Calculated properties

r2SCAN+rVV10 gives Sc2PdAg (No. 225) a formation energy per atom of -0.6 eV/atom.
r²SCAN gives PtGaGe (No. 216) a formation energy per atom of -0.5 eV/atom.
r2SCAN + spin-orbit coupling gives Co2PdNb4Se12 (C2/m) (remark: The undoped crystal's own electrons and holes change the coefficient by 10 μV/K or more up to 10²⁰ per cm³ at 300 K, up to 10²¹ at 600 K and up to 10²¹ at 900 K, and the second set's often at heavier doping and lower temperature too. Those values, of which some even have their sign reversed, hang on the overlap, and on giving electrons and holes the same relaxation time. r2SCAN can close a real gap) an intrinsic thermopower along the most conductive direction at 600 K of -23 μV K⁻¹.
r²SCAN predicts that a random alloy of Ba0.25Sr0.75MoO4 (I41/a) has a heat of mixing of 5.3 meV atom⁻¹, a regular solution parameter Ω of 0.169 eV per shared site, a calculated density of 4.75 g/cm^3 and an excess volume relative to Vegard's law of 0.1 %.
r²SCAN gives Mg4Rh6PtAs6 (No. 229) an atomic volume of 16 Å^3/atom.
PBEsol gives Ca3CdS4 (Pmmm) an onset of the high-absorption region (α ≥ 10/μm) of 3.180 eV, a 589 nm reflectivity of 22.52 %, a n(589 nm) of 2.806, an extinction coefficient k at 589 nm of 0.003, a n(193 nm) of 2.034 and an extinction coefficient k at 193 nm of 1.906.
r²SCAN gives SrMgZn2F8 (No. 65) (ε_biax = +1.6% in the (001) plane) a lowest ω_opt(Γ) (< 0 if imaginary) of 40.31 cm-1, an average high-frequency dielectric constant of 2.182 and a long-wavelength refractive index n_∞ averaged over polarisation directions of 1.477.
r2SCAN+rVV10 with HSE06 band edges gives trigonal ZrSe2(0001)/tetragonal AgGaS2(110) a ΔE_v (ZrSe2 relative to AgGaS2) of 0.70 eV and a ΔE_c (ZrSe2 relative to AgGaS2) of -0.72 eV.
r2SCAN+rVV10 predicts that RbPrHgSe3 (No. 63) has an electron effective mass along a of 0.22 m0, a m_e* along c of 0.24 m0 and an electron effective mass along the b axis of 0.35 m0.
MACE-MPA-0 (machine-learned potential) gives NaLi2MoF6 (No. 148) (uniaxially strained by -1.5% along [0001]) a lowest ω_opt(Γ) (< 0 if imaginary) of 108.3 cm-1.
r2SCAN with HSE06 band edges gives Cd on Rb's site in Rb3PdH5 (P4/mbm) (site 4h at 0.18 0.68 0.5) an emission FWHM at room temperature for hole capture in charge state -1 of 0.68 eV.
r²SCAN predicts that the Cl_O–Cl_O center in ZnO has a binding energy for Cl_O^• + Cl_O^• → (Cl_O–Cl_O)^•• (> 0 is attractive) of -0.47 eV.
r²SCAN gives LiY4Al3 (No. 139) an atomic volume of 24 Å^3/atom.
r2SCAN+rVV10 predicts that a randomly mixed alloy of SnS0.375Te0.625 (No. 62) has a formation energy per atom of -0.3 eV/atom.
SevenNet-0+D3(BJ) (machine-learned potential) predicts that InS (No. 166) has an atomic volume of 26 Å^3/atom. In experiments on InS (Pnnm), the volume is 23.29 Å³/atom (diffraction).
r2SCAN+U gives Zn7Ni8CrO16 (No. 12) a B_0 of 198 GPa.
r²SCAN gives ZnInAlS4 (No. 82) a constant-volume specific heat capacity at 298 K of 0.458 J/g·K.
r²SCAN predicts that NbNi4Rh (F-43m) has a magnetization of 0.29 T and a DOS spin polarization at E_F of -22 %.
r²SCAN predicts that Sm4N2S3 (No. 12) (T = 300 K) has a lattice thermal conductivity (κ_l) along [100] of 5.1 W m-1 K-1, a κ_L along b of 11 W m-1 K-1 and a c-axis lattice thermal conductivity of 5.8 W m-1 K-1.
r2SCAN+rVV10 gives C7H9N3O (P21/c) a principal component of the electric field gradient at the oxygen site of -13.8 ×10²¹ V/m², an asymmetry parameter η of the O EFG tensor of 0.56, a modulus of the oxygen nuclear quadrupole coupling e²Qq/h of 8.51 MHz and a maximum oxygen nuclear quadrupole resonance (NQR) frequency of 2.42 MHz.
r2SCAN+rVV10 predicts that CuC4N2H4Cl2 (No. 12) (T = 300 K) has a median phonon group velocity (heat-carrying modes) of 2.3 km/s and a median relaxation time of heat-carrying phonons of 3.7 ps.
r²SCAN predicts that CaLa2Al9 (No. 166) has an elastic tensor component C11 of 117 GPa, an elastic tensor component C12 of 34.4 GPa, an elastic tensor component C13 of 44.1 GPa, an elastic tensor component C33 of 143 GPa, an elastic tensor component C44 of 24.1 GPa and an elastic tensor component C14 of -13.1 GPa.
r²SCAN gives ZrNiRuAl (No. 216) a Bader volume averaged over Zr sites of 12.4 Å^3, a Bader volume averaged over Ni sites of 15.7 Å^3, a Bader volume averaged over Ru sites of 23.0 Å^3 and a Bader volume averaged over Al sites of 8.2 Å^3.
HSE06 + spin-orbit coupling predicts that electron carriers in AgBiCr4O14 (No. 79) (remark: The electrons are so heavy that they may hop rather than move in bands, which the calculation assumes) has a S at carrier concentration 1e+18 cm⁻³ and T = 300 K of -732 μV K⁻¹, a S at carrier concentration 1e+19 cm⁻³ and T = 300 K of -533 μV K⁻¹, a S at carrier concentration 1e+20 cm⁻³ and T = 300 K of -335 μV K⁻¹ and a S at carrier concentration 1e+21 cm⁻³ and T = 300 K of -134 μV K⁻¹.